Simulation summary

HISS+SOC run on SnSrTeO6 (11-20) surface (#149), 8.0 Å thick film finished: computed band-gap energy = 4.3 eV
DFT (PBEsol) run on In4NPBi2 (#156), P = 4 GPa finished: computed band-gap energy = 0.0 eV
hybrid DFT (HSE06) run on CuCr4O12 (copper chromium oxide) (#5) finished: computed band-gap energy = 1.5 eV
hybrid DFT (HSE06) run on KY2AgS4 (potassium yttrium silver sulfide) (#63) finished: computed band-gap energy = 2.2 eV
SOGGA11 run on intermetallic Hf2IrNi3 (#166) finished: computed band-gap energy = 0.0 eV
r2SCAN+rVV10 run on ZnRuCl6 (zinc ruthenium chloride) (#12) finished: computed band-gap energy = 0.8 eV
HSEsol run on CsDyCdSe3 (cesium dysprosium cadmium selenide) (#63) (remark: 4f levels left out) finished: computed band-gap energy = 3.0 eV; vs observed: band gap 2.57 eV (single crystal, (010) face)
hybrid DFT (HSE06) run on AuCl (gold chloride) (#138) finished: computed band-gap energy = 2.9 eV
hybrid DFT (HSE06) run on MnAlGe (manganese aluminum germanide) (#107) finished: computed band-gap energy = 1.9 eV; vs observed: MnAlGe (P4/nmm): band gap 0 eV (metallic, no gap)
DFT (r2SCAN) run on Hf5BN4 (I4/m), at 6 GPa finished: computed band-gap energy = 0.0 eV
DFT (r2SCAN) run on CsK2YbP2O8 (#164) finished: computed band-gap energy = 0.9 eV
hybrid DFT (HSE06) run on Cd2Sn6TeSe7 (#139), in the unit cell of Sn6Ge2TeSe7 finished: computed band-gap energy = 0.0 eV